r2SCAN meta-GGA run on Pt6TaHf2 (P4/mmm) finished: rigidity modulus = 108 GPa, Young modulus = 283 GPa
r2SCAN meta-GGA run on CrCu3S4 (P-43m) finished: rigidity modulus = 22.8 GPa, Young modulus = 58.7 GPa, Poisson's coefficient ν = 0.28, ρ = 3.95 g/cm3, bulk modulus = 45.4 GPa, elastic anisotropy (universal index) = 0.33
r2SCAN+U run on Co3(C2O4)(SeO3)2 (C2/m) finished: rigidity modulus = 29 GPa, Young modulus = 76 GPa
r2SCAN meta-GGA run on Cr3Si-type PtNb3 finished: rigidity modulus = 87.9 GPa, Young modulus = 232 GPa, Poisson's coefficient ν = 0.32, ρ = 11.4 g/cm3, bulk modulus = 216 GPa, elastic anisotropy (universal index) = 0.67; vs measured: density = 11.5 g/cm³
r2SCAN meta-GGA run on CuRh2Mg3 (Cmmm) finished: rigidity modulus = 60.2 GPa, Young modulus = 153 GPa, Poisson's coefficient ν = 0.27, ρ = 6.41 g/cm3, bulk modulus = 111 GPa, elastic anisotropy (universal index) = 0.44
r2SCAN+U run on IrCuO2 (R-3m) finished: rigidity modulus = 41 GPa, Young modulus = 115 GPa
r2SCAN meta-GGA run on Pd4CoTi5 (Pmm2) finished: rigidity modulus = 52.1 GPa, Young modulus = 141 GPa, Poisson's coefficient ν = 0.35, ρ = 7.96 g/cm3, bulk modulus = 156 GPa, elastic anisotropy (universal index) = 1.0
r2SCAN+rVV10 run on La10Sn3Sb3 (P-62m) finished: rigidity modulus = 30 GPa, Young modulus = 76 GPa
r2SCAN meta-GGA run on Rh2Ni2Zr3As4 (Pm) finished: rigidity modulus = 57.1 GPa, Young modulus = 152 GPa, Poisson's coefficient ν = 0.33, ρ = 8.04 g/cm3, bulk modulus = 151 GPa, elastic anisotropy (universal index) = 0.42
r2SCAN+U+rVV10 run on Cu5O5N (P-1) finished: rigidity modulus = 23 GPa, Young modulus = 60 GPa
r2SCAN+U+rVV10 run on VOBr (Pmmn) finished: rigidity modulus = 28.0 GPa, Young modulus = 69.4 GPa, Poisson's coefficient ν = 0.24, ρ = 4.51 g/cm3, bulk modulus = 32.9 GPa, elastic anisotropy (universal index) = 3.9; vs measured: density = 4.53 g/cm³ (X-ray density)
r2SCAN+rVV10 run on Ag4Ba4Si2Te9 (Pbam) finished: rigidity modulus = 19.9 GPa, Young modulus = 50.9 GPa, Poisson's coefficient ν = 0.28, ρ = 6.01 g/cm3, bulk modulus = 39.0 GPa, elastic anisotropy (universal index) = 0.10
r2SCAN meta-GGA run on AuAgScY (F-43m) finished: rigidity modulus = 25.2 GPa, Young modulus = 69.1 GPa, Poisson's coefficient ν = 0.37, ρ = 8.46 g/cm3, bulk modulus = 91.5 GPa, elastic anisotropy (universal index) = 0.02
r2SCAN meta-GGA run on Ir4Zr3 (R-3) finished: rigidity modulus = 25 GPa, Young modulus = 72 GPa
r2SCAN meta-GGA run on CeIrIn5 (P4/mmm) finished: rigidity modulus = 46.0 GPa, Young modulus = 115 GPa, Poisson's coefficient ν = 0.25, ρ = 9.09 g/cm3, bulk modulus = 78.4 GPa, elastic anisotropy (universal index) = 0.08; vs measured: bulk modulus = 87.6 GPa (tetragonal HoCoGa5 type, powder, 295 K, high-pressure x-ray diffraction)
r2SCAN meta-GGA run on VCdCuO4 (Cmcm) finished: rigidity modulus = 36 GPa, Young modulus = 97 GPa